r²SCAN+U+rVV10 gives Ti3ICl7 (Cm) a volume of 25.9 Å³/atom.
r²SCAN+rVV10 gives Np2CdCs2S6 (C2/m) a volume of 30.7 Å³/atom.
DFT-r2SCAN gives YBa2TlO5 (Cmc2_1) a volume of 16.9 Å³/atom.
DFT-PBEsol gives Ba3Te2O9 (R-3m) a volume of 14.3 Å³/atom. Experiment gives Ba3Te2O9 (P63/mmc) a volume of 15.19 Å³/atom (diffraction).
DFT-r2SCAN gives MnLaSbO6 (Pna2_1) a volume of 12.1 Å³/atom.
r²SCAN+rVV10 predicts that Sc3Ag2RbTe6 (C2/m) has a volume of 30.8 Å³/atom.
r²SCAN-L predicts that MoNbZr (I4mm) has a volume of 18.8 Å³/atom.
N12 gives InHg2CuSe4 (I-42m) a volume of 26.8 Å³/atom.
r²SCAN+rVV10 predicts that MnYSrSe4 (P2_1/m) has a volume of 25.1 Å³/atom.
r²SCAN+U gives Co8AsP7O28 (P1) a volume of 11.0 Å³/atom.
r²SCAN+U+rVV10 predicts that MnZr2Cl6 (P-3m1) has a volume of 21.7 Å³/atom.
DFT-r2SCAN predicts that AuMnSb2 (Pm) has a volume of 22.0 Å³/atom.
r²SCAN+SOC gives K3VSe4 (I-43m) a volume of 31.3 Å³/atom.
DFT-r2SCAN gives Cu2Y3CsTe6 (C2/m) a volume of 33.0 Å³/atom.
DFT-HSE06 gives CdNa6I8 (Fm-3m) a volume of 36.1 Å³/atom.
DFT-PBEsol predicts that Co4NbTi (R3m) has a volume of 11.9 Å³/atom.
BEEF-vdW gives InAu2Sb (Amm2) a volume of 23.5 Å³/atom.
MACE-MPA-0 (machine-learned potential) gives GaNb4Te8 (F-43m) a volume of 27.7 Å³/atom.
DFT-r2SCAN gives GaAg2La3 (P4/mmm) a volume of 27.4 Å³/atom.
DFT-r2SCAN gives C9Si7 (P3m1) a volume of 10.3 Å³/atom.
r²SCAN+U predicts that BaCaVF7 (P21/c) has a volume of 14.3 Å³/atom.
GAM gives Pb2SeTe (R-3m) a volume of 35.5 Å³/atom.
DFT-r2SCAN gives Ga4CoIrSc2 (Amm2) (under biaxial strain of -2% in the (001) plane) a volume of 15.7 Å³/atom.
Stillinger-Weber (force field) predicts that Zn3HgS2Se2 (R3m) (under biaxial strain of -1% in the (0001) plane) has a volume of 22.2 Å³/atom.
PET-MAD-S 1.6 (machine-learned potential) predicts that rock-salt TiC (Fm-3m) has a volume of 10.3 Å³/atom. Experiment gives it a volume of 10.13 Å³/atom (diffraction).
r²SCAN+D3(BJ) predicts that ZrNbS3Te (P3m1) has a volume of 22.8 Å³/atom.
GFN1-xTB (tight binding) gives SiC (silicon carbide) (P3m1) (under biaxial strain of +3% in the (11-20) plane) a volume of 11.8 Å³/atom. When unstrained SiC (R3m) is measured, the volume is 10.34 Å³/atom (diffraction).
r²SCAN+rVV10 predicts that VTeS (C2/m) has a volume of 21.8 Å³/atom.
DFT-r2SCAN predicts that YSc2Cu3 (P4/mmm) has a volume of 18.1 Å³/atom.
DFT-r2SCAN predicts that RuCo2Sc4 (R-3m) has a volume of 17.5 Å³/atom.
mBEEF predicts that HfZr3Ge2N2 (P3m1) has a volume of 15.4 Å³/atom.
DFT-r2SCAN predicts that Y6PN2S3 (C2/m) has a volume of 19.2 Å³/atom.